Computed values

DFT-r2SCAN gives the (211) surface plane of copper scandium oxide (Cu2ScO4) (I4_1/a) (top layer O, then O and ScO) a workfunction of 5.46 eV.

In the lab, CrCoGe (P63/mmc) shows a volume of 12.43 Å³/atom (300 K, diffraction). DFT-r2SCAN predicts that CrCoGe (P63/mmc) has a volume per atom of 12.5 Å^3/atom.